First-principles data

[r2SCAN] UFe₂Ge₂ in I4/mmm, No. 139: theoretical band gap = 0.00 eV [experimental value: band gap 0 eV (ThCr2Si2 type, a metal, no gap)]
[r2SCAN+rVV10] calcium iridate in Cmcm, No. 63: theoretical band gap = 0.00 eV [experimental value: band gap 0.34 eV (post-perovskite, resistivity)]
[r2SCAN] K₂InAlF₈ in P1, No. 1: theoretical band gap = 6.16 eV
[r2SCAN+rVV10] KZnC3Sb in P-3m1: theoretical band gap = 0.00 eV
[GW (G0W0@PBE)] C in Fd-3m: theoretical band gap = 5.49 eV [experimental value: band gap 5.5 eV (diamond, 298 K)]
[r2SCANh] RbZn4P3 in P4/mmm: theoretical band gap = 1.00 eV
[GW (G0W0@PBE)] zincblende boron monoarsenide, 10 GPa: theoretical band gap = 1.72 eV [experimental value: BAs (zincblende, F-43m) at ambient pressure: band gap 1.82 eV]
[PBE0] SnSi₂ in P3m1, No. 156: theoretical band gap = 1.38 eV
[r2SCAN] Hf3Co3Ga3H2 in P-62m: theoretical band gap = 0.00 eV
[DD-r2SCANH with spin-orbit coupling] NaTl₂ScF₆ in Fm3̄m, No. 225: theoretical band gap = 7.17 eV
[GLLB-SC] SrAlGeH in P3m1, No. 156, (0001) plane strained biaxially by -1%: theoretical band gap = 1.65 eV
[HSE06] matlockite-type strontium chloride fluoride: theoretical band gap = 7.36 eV